Compound; Space group; measured; Functional; Result
monoclinic SrAu2Al3; C2/m, no. 12; -; r2SCAN meta-GGA; "energy above hull 25 meV/atom; cohesive energy 3.84 eV/atom; states at Fermi level 0.37 per eV per atom; unenhanced Sommerfeld coefficient 5.22 mJ/(mol K²); density 7.65 g/cm³; formation energy with spin-orbit coupling -0.635 eV/atom"
hexagonal SmZn5; P6/mmm, no. 191; -; r2SCAN meta-GGA; "energy above hull 0.0 meV/atom; states at Fermi level 0.31 per eV per atom; unenhanced Sommerfeld coefficient 4.38 mJ/(mol K²); density 7.81 g/cm³"
Ti4GeC2S; Amm2; -; PBEsol+DMFT; electronic heat capacity coefficient γ 9.168 mJ/(mol K²)
monoclinic Zr2Ti2C3; C2/m, no. 12; -; r2SCAN meta-GGA; "vibrational entropy (50 K) 2.8 J/(mol K); vibrational entropy (100 K) 20.3 J/(mol K); vibrational entropy (200 K) 70.0 J/(mol K); vibrational entropy (298 K) 116.9 J/(mol K); vibrational entropy (600 K) 221.2 J/(mol K); vibrational entropy (1000 K) 305.9 J/(mol K)"
A15 V3Ge; Pm-3n; Sommerfeld coefficient = 32.32 mJ/(mol K²) (by relaxation calorimetry, on a polycrystal); r2SCAN meta-GGA; "energy above hull 0.0 meV/atom; cohesive energy 4.86 eV/atom; states at Fermi level 1.31 per eV per atom; unenhanced Sommerfeld coefficient 12.36 mJ/(mol K²); density 7.05 g/cm³"
orthorhombic Y4AgSe3; Cmmm, no. 65; -; r2SCAN meta-GGA; "energy above hull 31 meV/atom; cohesive energy 4.93 eV/atom; states at Fermi level 0.64 per eV per atom; unenhanced Sommerfeld coefficient 12.08 mJ/(mol K²); density 5.91 g/cm³"
monoclinic La3MgPt; C2/m, no. 12; -; r2SCAN meta-GGA; "energy above hull 70 meV/atom; cohesive energy 4.38 eV/atom; states at Fermi level 0.90 per eV per atom; unenhanced Sommerfeld coefficient 10.55 mJ/(mol K²); density 6.91 g/cm³; formation energy with spin-orbit coupling -0.537 eV/atom"
tetragonal Ta2S8At; I422, no. 97; -; r2SCAN+rVV10; "energy above hull 39 meV/atom; states at Fermi level 0.12 per eV per atom; unenhanced Sommerfeld coefficient 3.1 mJ/(mol K²); density 5.25 g/cm³; formation energy with spin-orbit coupling -0.656 eV/atom"
hexagonal Ba2Pt3Zn6; P-62m, no. 189; -; r2SCAN meta-GGA; "energy above hull 89 meV/atom; cohesive energy 3.23 eV/atom; states at Fermi level 0.38 per eV per atom; unenhanced Sommerfeld coefficient 9.8 mJ/(mol K²); density 9.01 g/cm³; formation energy with spin-orbit coupling -0.482 eV/atom"
monoclinic TiMo4Al; C2/m, no. 12; -; PBEsol+DMFT; electronic heat capacity coefficient γ 13.236 mJ/(mol K²)
hexagonal Zr3IrCoNiAl3; P-6, no. 174; -; PBEsol+DMFT; electronic heat capacity coefficient γ 11.646 mJ/(mol K²)
monoclinic CrTi7S24; Cm, no. 8; -; a learned potential, harmonic, on a structure that the potential relaxed and DFT didn't; "ratio of the lowest phonon gap's upper edge to its lower (1 if there is no gap) by a learned potential 1.34; zero-point energy by a learned potential 48.8 meV per atom; vibrational entropy at 298 K by a learned potential 771 J/(mol K)"